Computed values

Calculations on C6H4CdNO5P [P21/c] with r²SCAN+rVV10 yield an energy above the convex hull of 209 meV atom⁻¹, an E_coh per atom of 5.20 eV/atom and a D_calc of 2.68 g cm⁻³. Calculations on the trigonal WMo3Se4S4 (0001) surface [No. 156] (outermost layer S, subsurface Mo, S and Se and, on the other side, outermost layer S, subsurface W, S and Se) with r²SCAN+rVV10 yield a mean specific surface energy of 0.19 J m⁻², a cleavage energy of 23.9 meV/Å² and an average tensile surface stress (τ11 + τ22)/2 of 0.0 N/m. With r2SCAN, we obtain for TaMoN2 [Pmm2] (Pmm2 order with 33% unlike pairs) a V/N of 10 Å³ per atom. Calculations on LaYGe3 [Cmcm] with r2SCAN yield a mean net atomic charge of La from Bader analysis of 1.44 e, a mean net atomic charge of Y from Bader analysis of 1.58 e and a mean net atomic charge of Ge from Bader analysis of -1.01 e. Calculations on HfO2-Nb2O5-La2O3-BaO glass (molar ratio 60.8:13.9:12.7:12.7) with r²SCAN+rVV10 (remark: a learned potential made the glass; this method failed its lab check; its conductivities tend to be low) yield an Allen–Feldman κ at 600 K of 0.809 W m⁻¹ K⁻¹. Calculations on orthorhombic EuPdSb [No. 62] with r2SCAN yield a bulk modulus of 76 GPa. With a Pourbaix diagram (r²SCAN, with tabulated energies of ions and oxides), we obtain for monoclinic Sc3Mg12Si [No. 11] (pH: 7) a Pourbaix decomposition energy at pH 7 and 0 V of 4.42 eV/atom, a fraction of non-O, non-H atoms dissolved or released as gas at pH 7 and 0 V of 75 % and a Pilling–Bedworth ratio for the O-containing solids formed at pH 7 and 0 V of 0.3. With r2SCAN, we obtain for La on Ca's site next to interstitial F in CaF2 [Fm-3m] an E_bind (positive means attraction) for (La_Ca-F_i) (q = +1) from La_Ca (q = +1) + F_i (q = 0) of 0.15 eV and an E_bind (positive means attraction) for (La_Ca-F_i) (q = 0) from La_Ca (q = +1) + F_i (q = -1) of 0.89 eV. With HSE06, we obtain for trigonal Ba3CoPu2O9 [No. 164] (remark: HSE06's gap comes out well under the semilocal one, so its electrons may have settled in another state) a max abs(m) in Pu atomic spheres of 2.89 μ_B and a max abs(m) in Co atomic spheres of 2.61 μ_B. With vdW-DF3-opt2, we obtain for tetragonal CuYCl4 [No. 82] a computed band-gap energy of 2.8 eV. With r2SCAN, we obtain for Nb5Ru6Ga [C2/m] an average imaginary part of the interband relative permittivity (800–2500 nm) of 37. Calculations on LiSrAuS2 [P2/c] with r2SCAN yield a r2SCAN Eg w/o SOC of 2.44 eV. With r²SCAN+rVV10, we obtain for monoclinic potassium tetrachloroborate [No. 11] an electric field gradient Vzz at K of -0.74 ×10²¹ V/m², a (Vxx − Vyy)/Vzz at the K site of 0.77, a K quadrupolar coupling constant CQ (absolute value) of 1.08 MHz, a highest K NQR frequency of 0.591 MHz, an electric field gradient Vzz at B of 0.017 ×10²¹ V/m² and a (Vxx − Vyy)/Vzz at the B site of 0.10. With r²SCAN+rVV10, we obtain for monoclinic CsTl2BS3 [No. 11] an electron density-of-states effective mass of 1.2 m0, an effective density of states in the conduction band at 300 K of 3.1e+19 cm^-3, a splitting between the lowest and second-lowest conduction bands of 0.26 eV, an effective hole mass of 1.6 m0, a hole density-of-states effective mass of 3.3 m0 and a valence-band effective DOS at 300 K of 1.5e+20 cm^-3. Calculations on monoclinic CdZn3S2Se2 [No. 8] with r2SCAN yield an electron effective mass of 0.15 m0. With HSE06, we obtain for a configurationally random alloy of AgAl0.9In0.1Te2 [No. 122] a computed band-gap energy of 2.0 eV. With r2SCAN, we obtain for trigonal CsPtCuH6 [No. 149] an electron effective mass of 0.71 m0. With PBEsol, we obtain for monoclinic La2CoRh2Ni [No. 12] (+1.6% uniaxial strain along [010], other dimensions held) a frequency of the lowest Γ-point optical mode (negative values denote imaginary frequencies) of 85.56 1/cm. With r2SCAN, we obtain for Ta3NiB3 [Cmcm] a ρλ along the worst axis of 17.9 ×10⁻¹⁶ Ω m². With r2SCAN, we obtain for PaAgSbN [P4/nmm] a formation energy of -1.1 eV/atom. Calculations on α-V3S(100) deposited on rock-salt MgO(100), coincidence cell 2 with r²SCAN+rVV10 (remark: this method failed a lab check: work of separation) yield an ideal work of separation of 1.03 J m⁻². Calculations on rhombohedral Ba4TiRe2O12 [No. 166] with HSE06 yield a computed direct gap Eg^dir of 0.90 eV. With r²SCAN+rVV10, we obtain for rhombohedral AlSnGeSb [No. 160] a magnetic moment per atom of 0.0 μB/atom. Calculations on hexagonal Lu2CS [No. 194] with LDA yield a formation energy of -1.4 eV/atom. With PBEsol, we obtain for the double perovskite Ca2FeOsO6 (010) surface (5.5 Å film) (remark: doubtful) a surface electron affinity (EA) of 4.1 eV. Calculations on p-type conduction in trigonal Sr4V2O9 [No. 165] with r²SCAN + spin-orbit coupling (remark: The holes are so heavy that they may hop rather than move in bands, which the calculation assumes) yield a S at carrier concentration 1e+18 cm⁻³ and T = 900 K of 854 μV K⁻¹, a S at carrier concentration 1e+19 cm⁻³ and T = 900 K of 655 μV K⁻¹, a S at carrier concentration 1e+20 cm⁻³ and T = 900 K of 456 μV K⁻¹ and a S at carrier concentration 1e+21 cm⁻³ and T = 900 K of 256 μV K⁻¹. Calculations on N_O in monoclinic Sr2InTaO6 [No. 12] (site 8j at 0.04 0.26 0.3) with HSE06 (remark: further charges may be stable) yield a transition level ε(3+/2+) measured from the VBM of 1.11 eV, a transition level ε(3+/2+) measured down from the CBM of 4.61 eV, a transition level ε(2+/0) measured from the VBM of 1.79 eV, a transition level ε(2+/0) measured down from the CBM of 3.93 eV, a transition level ε(0/-) measured from the VBM of 1.96 eV and a transition level ε(0/-) measured down from the CBM of 3.76 eV. Calculations on orthorhombic TaGa [No. 63] with r2SCAN yield a formation energy of -0.3 eV/atom. With r2SCAN, we obtain for ScZrMn4 [F-43m] a volume-normalized absorption cross section of a small nanosphere in water (400–700 nm) of 15 μm²/μm³ and a volume-normalized absorption cross section of a small nanosphere in water (700–1350 nm) of 4.4 μm²/μm³. Calculations on Ag2ZnSiS4 [I-4] with HSE06 yield a computed band-gap energy of 2.9 eV. When Ag2ZnSiS4 (monoclinic, Pc) is measured, the band gap is 3.28 eV (direct). With r2SCAN, we obtain for tetragonal LiCoGa5 [No. 123] a formation energy of -0.2 eV/atom. With r²SCAN+rVV10, we obtain for a two-layer Ta2S slab (remark: this method failed a lab check: work of separation) a W_sep of 0.698 J m⁻².